According to r2SCAN, CaNb4O11 (#182) has an E_f of -3.02 eV per atom. At the r2SCAN level, Zr2Te (#62) (for T = 600 K) (remark: metallic, and in good metals electrons carry most of the heat; the lattice part leaves out scattering by electrons, so may be too high) shows an a-axis lattice thermal conductivity of a single 100 nm grain of 1.3 W/(m·K), a grain-interior phonon thermal conductivity parallel to b at 100 nm grain size of 2.3 W/(m·K) and an intragranular κ_lat along the c axis (grain size 100 nm) of 1.6 W/(m·K). According to r2SCAN, RbTlHg2Sb2 (#164) (at the lattice parameters of CsTlHg2Sb2) has an elastic constant C44 of 9.21 GPa, a Voigt-Reuss-Hill Poisson ratio ν_VRH of 0.280, a longitudinal sound velocity vl (polycrystalline) of 2.305 km/s, a shear sound speed (polycrystalline) of 1.275 km/s and a Debye temperature from elastic constants of 127.6 K. According to r2SCAN, Ca2TiIr3Ge4 (#115) has a mean atomic volume of 18.4 Å^3/atom. At the HSE06 level, K2FeF6 (#12) shows a calculated direct band gap of 2.26 eV. At the r2SCAN+rVV10 level, Fm-3m Al(110) on Pm-3m RuAl(110), fit 3 shows an ideal work of separation (W_sep) of 3.63 J/m^2, a minimum interfacial distance of 2.43 Å and a work function of Al minus that of RuAl of -0.627 eV. At the r2SCAN level, K2Al2Sb2O7 (#164) (for T = 300 K) shows a cubic-to-harmonic force ratio in percent at classical thermal displacements of 18. According to r2SCAN, V2P (#62) has a first moment of the normalized vanadium partial phonon density of states of 240 cm-1 and a first moment of the normalized phosphorus partial phonon density of states of 354 cm-1. At the r2SCAN shifted to the HSE06 gap level, ordered Rb0.5Li0.5OsO4 (#12) shows a calculated energy difference ΔE (absorption onset minus band gap) of 0.16 eV, a photon energy at which the direct absorption coefficient reaches 10 μm⁻¹ of 2.50 eV, a direct optical absorption coefficient α at λ = 589 nm of 1.3 per μm and a η_max of an ideal 0.5 μm thick solar cell (direct transitions only) of 16.0 %. According to HSE06, a selenium-on-zinc antisite in zinc-blende ZnSe has an ε(-/2-) − Ev of 1.97 eV and an Ec − ε(-/2-) of 0.45 eV. At the r2SCAN level, V2O5 (#9) shows a high-frequency dielectric constant ε∞ of 5.20, an ionic dielectric constant of 19.8, an optical refractive index of 2.28, a refractive index anisotropy (Δn) of 0.436, a reflectance R (hν < Eg) of 0.152 and an electronic contribution to the polarizability of 13.1 Å³ per formula unit. Measurements on V2O5 (Pmmn) find an electronic permittivity of 4 and a refractive index of 2.42. At the WC level, WO3 (#57) (uniaxial [100] strain of -1.5%) shows a mean atomic volume of 13.8 Å^3/atom. Measurements on unstrained WO3 (P21/c) find a volume of 13.24 Å³/atom (diffraction). According to LDA, Sc3CrN (Pm-3m) (remark: not the ground state) has a DOS within ~0.2 eV of EF of 1.375 states/eV per atom, a DOS spin polarization near EF of 0.79 % and a highest spin magnetic moment among all atomic sites of 3.622 μB. At the r2SCAN with HSE06 band edges level, Ba vacancy in Ba2GeO4 (P21/c) (site 4e at 0.32 0.66 0.58, in the growth that favours it most) shows a formation energy with the Fermi level at midgap of 0.01 eV. According to r2SCAN+rVV10, MgGe3Se6 (#146) has a volumetric mass density of 4.99 g/cc, an energy above the lowest-energy combination of other phases of 51 meV atom⁻¹ and an E_coh of 3.50 eV per atom. At the MN12-SX level, C6H6N2OTe2 (#4) shows a calculated minimum vertical band gap of 1.071 eV. At the r2SCAN level, ordered In0.5Ga0.25Al0.25As (#8) shows a frequency of the lowest Γ-point optical mode (negative values denote imaginary frequencies) of 51.44 cm-1. According to r2SCAN, Cu5Zn6 (#71) has an unscreened Drude plasma energy of 8.05 eV, a lowest bare plasma energy over all polarisations of 7.54 eV, a lowest plasmon energy ħω_pl of 12.87 eV, a localised surface plasmon Q factor (−ε1/ε2) for 633 nm light of 3.4, a solar absorptance at zero transmittance of 18 % and a daylight transmittance of a 10 nm film of 49 %. At the r2SCAN+rVV10 with HSE06 band edges level, rock-salt PaN(100)/cubic BP(110) (remark: this method failed a lab check: a barrier's change between two metals on one substrate) shows an n-type SBH of 1.26 eV and a p-type SBH of 0.69 eV. At the r2SCAN+U level, Gd2Cu(SO4)2(TeO3)2 (#2) shows a mean atomic volume of 13.7 Å^3/atom. In the lab, it shows a volume of 13.49 Å³/atom (100 K, diffraction). At the r2SCAN level, Ti2P (0001) (#189) (Ti3P2 termination above Ti3P) shows an electron work function of 3.78 eV. At the r2SCAN+rVV10 level, the rhombohedral LaCuO2(01-12)/hexagonal InN(11-20) interface shows an ideal work of separation (W_sep) of 1.05 J/m^2, a minimum interfacial distance of 2.19 Å and an interface dipole of -1.03 eV. According to r2SCAN+rVV10, MgMo6Te6 (C2/m) has an E_exfol of 20.9 meV/Å^2, a layer exfoliation energy (ΔE_exf) of 66 meV atom⁻¹, a monolayer density of states at the Fermi level of 0.16 per eV per atom, a band overlap energy of an isolated layer of 0.17 eV and a monolayer WF of 4.44 eV. According to r2SCAN+U, Cu2Al6O5(BO3)4 (#8) has a Λ50 (r2SCAN+U phonon BTE, 300 K) of 49.8 nm and a 4-phonon to total scattering rate ratio τ_4ph⁻¹/τ_tot⁻¹ for heat-carrying modes (phonon BTE, r2SCAN+U, 300 K) of 8.6 %. According to r2SCAN+rVV10 and HSE06, Gd6CoCl10 (#2) has a vibrational frequency with the highest IR intensity of 212 cm-1, an absolute infrared intensity of the most intense band of 807 km/mol, a total infrared intensity of 3337 km/mol and a maximum polar-mode LO frequency ωLO of 273 cm-1. According to r2SCAN, Sr3OsO6 (#2) has an elastic stiffness C45 of -3.3 GPa, an elastic stiffness C46 of -8.9 GPa and an elastic stiffness C56 of 13.3 GPa. According to HSE06+SOC, holes in BaHfOS2 (#123) has a thermoelectric power at room temperature and a carrier density of 1e+18 cm⁻³ of 458 μV/K and a thermoelectric power at room temperature and a carrier density of 1e+21 cm⁻³ of 73 μV/K. At the HSE06 level, B2NP (#122) shows a calculated bandgap energy of 3.43 eV. According to PBEsol+DMFT at 600 K with a fixed double counting, YMn2Si2 (I4/mmm) (double counting: fixed, bands: pbesol, kelvin: 600) has a magnetic-ion character at the poorer band edge in DMFT, set to 0 if gapless or if a wide band determines the gap of 0.00 %. At the LDA level, ordered Ga0.5Al0.5Sb (#8) shows a harmonic mean of the directional hole effective masses of 0.085 mₑ. At the r2SCAN level, NaNiUSe3 (#63) shows a calculated E_gap with SO coupling of 0.00 eV. According to r2SCAN, Y3Pt2Si2 (021) (#63) (Y termination above YSi) has an electron work function of 2.84 eV.